Simulation summary

According to PBEsol, LiCaRuGa3 (space group R3m) (+1.5% biaxial strain in the (0001) plane, other dimensions held) (remark: doubtful: two programs disagree under PBEsol) has a total energy per atom referenced to zero strain of 4.266 meV atom⁻¹.
According to HSE06, Al2Ge2O7 (space group C2/c) has a volume of 11.5 Å³/atom. Experiment gives Al2Ge2O7 (C2/c) a volume of 11.39 Å³/atom (diffraction).
At the r2SCAN+rVV10 level, the orthorhombic PtGe2(101)/cubic KCl(100) interface shows a minimum interfacial distance of 2.88 Å and an interface dipole potential step ΔV of 1.49 eV.
At the r2SCAN+rVV10 level, a random alloy of Sb0.5Bi1.5Se3 (space group Pnma) shows a ΔE_mix of 0.6 meV atom⁻¹, an Ω (regular solution model) of 0.008 eV per shared site, a calculated density of 7.17 g/cm^3 and an excess volume relative to Vegard's law of 0.2 %.
According to r2SCAN, Mg2ZrAl (space group P4/mmm) (remark: metallic, and in good metals electrons carry most of the heat) has a K/G of 1.39, a v_l of 6.46 km/s, a transverse wave speed c_T of 3.91 km/s, a Debye-averaged speed of sound of 4.32 km/s, a Debye temperature (Θ_D) of 475 K and a κ_min of 1.1 W/(m K).
According to r2SCAN, AgSiF5 (space group C2/c) has an avg. Bader charge (Ag) of 0.85 e, an avg. Bader charge (Si) of 3.42 e and an avg. Bader charge (F) of -0.85 e.
At the r2SCAN+rVV10 with HSE06 band edges level, N on Se's site in AlSiSe3 (space group P-31m) shows a ZPL energy for electron capture by the 0 charge state of 1.73 eV, a Franck–Condon shift for electron capture at charge 0 of 0.32 eV, an average phonon energy ⟨ħω⟩ for electron trapping at a defect of charge 0 of 59 meV, a lower-bound estimate of the Huang–Rhys parameter S for electron trapping in charge state 0 of 5.4, a classical barrier for electron capture by multiphonon emission at a center of charge 0 of 1.57 eV and a free-to-bound emission peak (radiative electron capture, initial q = 0) of 1.41 eV.
At the r2SCAN+rVV10 shifted to the HSE06 gap level, BiFrCl14 (space group P1) shows a n(0) of 1.88, a high-frequency dielectric constant ε_∞ of 3.52, a refractive index n (λ = 589 nm) of 1.97, an optical anisotropy Δn in the long-wavelength limit of 0.360, a refractive-index anisotropy at 589 nm of 0.432 and a V_d of 12.
According to r2SCAN, Hg2Zn3S5 (space group R3m) has a lowest zone-center optical phonon frequency (negative if imaginary) of 21.82 cm⁻¹.
According to r2SCAN, ZnMg3Ca (space group P2_1/m) has a modulus of rigidity (G) of 18.4 GPa, an elastic modulus of 47.1 GPa, a Poisson's ratio of 0.28, a calculated density of 2.44 g/cm^3, a bulk modulus B of 34.9 GPa and a universal elastic anisotropy index of 6.0.
According to r2SCAN, In6P3AsSb2 (space group P3m1) ([1-100] axis strained by -1.5%, remaining dimensions unchanged) has a lowest zone-center optical phonon frequency (negative if imaginary) of 25.86 cm⁻¹.
At the HSE06 level, the oxygen vacancy in Dy2OS2 (space group Pnma) (remark: further charges may be stable; 4f levels left out) shows a (2+/+) thermodynamic transition level above the valence band edge of 2.02 eV, a (2+/+) thermodynamic transition level below the conduction band edge of 1.11 eV, a (+/0) thermodynamic transition level above the valence band edge of 2.70 eV and a (+/0) thermodynamic transition level below the conduction band edge of 0.43 eV.
According to r2SCAN+rVV10, TaAuCs2S4 (space group Fddd) has an EFG V_zz (Cs) of 1.45 ×10²¹ V/m², a quadrupole asymmetry parameter for cesium of 0.40, a magnitude of the Cs quadrupole coupling constant of 0.120 MHz, a highest Cs NQR frequency of 0.025 MHz and an EFG V_zz (Ta) of 2.98 ×10²¹ V/m².
At the HSE06 + spin-orbit coupling level, electron transport in barium metavanadate (space group P-31m) shows a thermoelectric power at 600 K and a carrier density of 1e+18 cm⁻³ of -745 μV/K, a thermoelectric power at 600 K and a carrier density of 1e+19 cm⁻³ of -547 μV/K, a thermoelectric power at 600 K and a carrier density of 1e+20 cm⁻³ of -348 μV/K and a thermoelectric power at 600 K and a carrier density of 1e+21 cm⁻³ of -152 μV/K.
According to HSEsol, tungsten(IV) chloride (space group C2/m) has an E_f of -0.94 eV atom⁻¹. When it is measured, the formation enthalpy is -443.1 kJ/mol (298 K).
According to r2SCAN, the (011) facet of CdSbP (space group I2_12_12_1) has a surface energy σ of 0.56 J m-2.
At the r2SCAN level, In2P2O7 (space group P2_1/c) shows a Fröhlich α (electrons) of 6.11, a hole–LO-phonon Fröhlich coupling α_h of 15.1 and a mean longitudinal optical phonon energy of 32 meV.
At the r2SCAN level, the (11-20) facet of In3PtIrTi3 (space group P-6) (a half layer of In termination above IrPt and, on the other side, a half layer of In termination above In) shows a mean surface energy γ of 1.65 J m-2 and an average isotropic surface stress (positive = tensile) of 2.3 N/m.
At the PBEsol level, CsGeBiBr6 (space group P312) shows a c13 of 8.86 GPa, a c33 of 10.61 GPa, a c44 of 4.82 GPa and a Voigt-Reuss-Hill Poisson ratio ν_VRH of 0.357.
According to r2SCAN + spin-orbit coupling, Ag2BaO4 (space group I4_1/a) (remark: The undoped crystal's own electrons and holes change the coefficient by 10 μV/K or more up to 10¹⁹ per cm³ at 900 K, and the second set's often at heavier doping and lower temperature too. Those values hang on the gap, and on giving electrons and holes the same relaxation time. r2SCAN usually makes a gap too narrow; The holes are so heavy that they may hop rather than move in bands, which the calculation assumes) has a Seebeck coefficient at zero doping and T = 600 K of 259 μV/K and a Seebeck coefficient at zero doping and T = 900 K of 149 μV/K.
At the r2SCAN level, the (100) facet of TbNaO2 (space group I4_1/amd) shows a surface energy σ of 0.83 J m-2.
At the r2SCAN+U level, weberite-type CrNiNa2F7 shows a modulus of rigidity (G) of 37.4 GPa, an elastic modulus of 94.8 GPa, a Poisson's ratio of 0.27, a calculated density of 3.55 g/cm^3, a bulk modulus B of 67.5 GPa and a universal elastic anisotropy index of 0.16.
According to r2SCAN, NaMg4V3O12 (space group I-42d) (remark: signs depend on the cell's orientation) has a r41^ion of 0.02 pm/V and a r63^ion of 0.05 pm/V.
According to r2SCAN, Sn3ZnRu2Mg3 (space group P-62m) has a Ru 4d partial density of states at the Fermi level per eV per Ru atom of 0.64, a Zn 3d partial density of states at the Fermi level per eV per Zn atom of 0.006, a Sn 5s partial density of states at the Fermi level per eV per Sn atom of 0.045 and a Sn 5p partial density of states at the Fermi level per eV per Sn atom of 0.20.